First-principles data

| Compound | Space group | System | experiment | Method | Remark | Result |
|---|---|---|---|---|---|---|
| HgCd4Te5 | R3m | - | - | r²SCAN+rVV10 | - | largest phonon frequency in the Brillouin zone 164 cm^-1; highest zone-center longitudinal optical phonon frequency 164 cm^-1; mean phonon frequency 97 cm^-1; Debye temperature from the mean lattice vibrational frequency 187 K; largest frequency gap in the phonon band structure 0 cm^-1; zero-point vibrational energy (ZPVE) 18.1 meV atom⁻¹ |
| SrZrN2(10-14)/cubic GeTe(110) interface | - | - | - | r²SCAN+rVV10 with HSE06 band edges | - | valence band offset E_v(SrZrN2) − E_v(GeTe) -1.26 eV; conduction band offset E_c(SrZrN2) − E_c(GeTe) -0.40 eV |
| cubic calcium bismuth oxide Ca6BiO8 | Fm-3m, cubic | - | - | DFT (r2SCAN) | - | second-order elastic constant C11 186 GPa; second-order elastic constant C12 56.9 GPa; second-order elastic constant C44 63.8 GPa |
| trigonal strontium tin selenide SrSn2Se3 | P-3m1, trigonal | - | - | OFR2 | doubtful: it includes the strain energy of another functional's geometry | E_form -0.97 eV per atom |
| Li2AuSb | F-43m | - | volume = 16.71 Å³/atom (diffraction) | DFT-LDA | - | average volume per atom 16.9 Å³/atom |
| CaFeP | P4/nmm | - | - | r²SCAN+rVV10 | - | Fe 3d PDOS per atom integrated over occupied states 6.8; E_F-referenced center of mass of the occupied Fe 3d partial DOS -3.03 eV; P 3p PDOS per atom integrated over occupied states 4.6; E_F-referenced center of mass of the occupied P 3p partial DOS -3.97 eV |
| Zn4Si2O7(OH)2·H2O | Imm2 | holes | - | HSE06 + spin-orbit coupling | - | thermopower at room temperature for a doping level of 1e+18 cm⁻³ 758 μV K⁻¹; thermopower at room temperature for a doping level of 1e+19 cm⁻³ 560 μV K⁻¹; thermopower at room temperature for a doping level of 1e+20 cm⁻³ 363 μV K⁻¹; thermopower at room temperature for a doping level of 1e+21 cm⁻³ 171 μV K⁻¹ |
| Ca2La2Pd3 | R-3m | - | - | DFT (r2SCAN) | - | interband part of Im ε(ω) at a photon energy of 0.5 eV 49; interband part of Im ε(ω) at a photon energy of 0.75 eV 49; interband part of Im ε(ω) at a photon energy of 1 eV 31; interband part of Im ε(ω) at a photon energy of 1.25 eV 19; interband part of Im ε(ω) at a photon energy of 1.5 eV 15; interband part of Im ε(ω) at a photon energy of 2 eV 12 |